Simulation summary

MEAM (force field) predicts that fluorite-type PtAl2 (space group Fm-3m) (+1.5% biaxial strain in the (110) plane) has an atomic volume of 18 Å³/atom. When unstrained PtAl2 (Fm-3m) is measured, the volume is 17.20 Å³/atom (diffraction).
r²SCAN predicts that LiRhGa2 (space group Fm-3m) has a crystallographic density D_x of 7.64 g/cm^3, a cohesive energy (E_coh) of 3.75 eV atom⁻¹ and a density of states at the Fermi level of 0.34 per eV per atom.
r²SCAN gives the barium palladium antimonide BaPdSb (space group #198) a crystallographic density D_x of 6.68 g/cm^3, a decomposition energy ΔE_d (compound minus competing phases) of 40 meV atom⁻¹, a cohesive energy (E_coh) of 3.89 eV atom⁻¹ and a density of states at the Fermi level of 0.28 per eV per atom.
r²SCAN gives the potassium mercury scandium telluride KHgScTe3 (space group #63) an electronic part of the relative permittivity (ε_el) of 8.21, a lowest optic-mode frequency ω_opt,min of 29 1/cm, a wavenumber of the highest vibrational mode at the Brillouin zone center with TO–LO splitting of 227 1/cm, a highest principal index of refraction of 3.16 and a maximum principal-axis Born charge Z* for Sc of 5.04 e.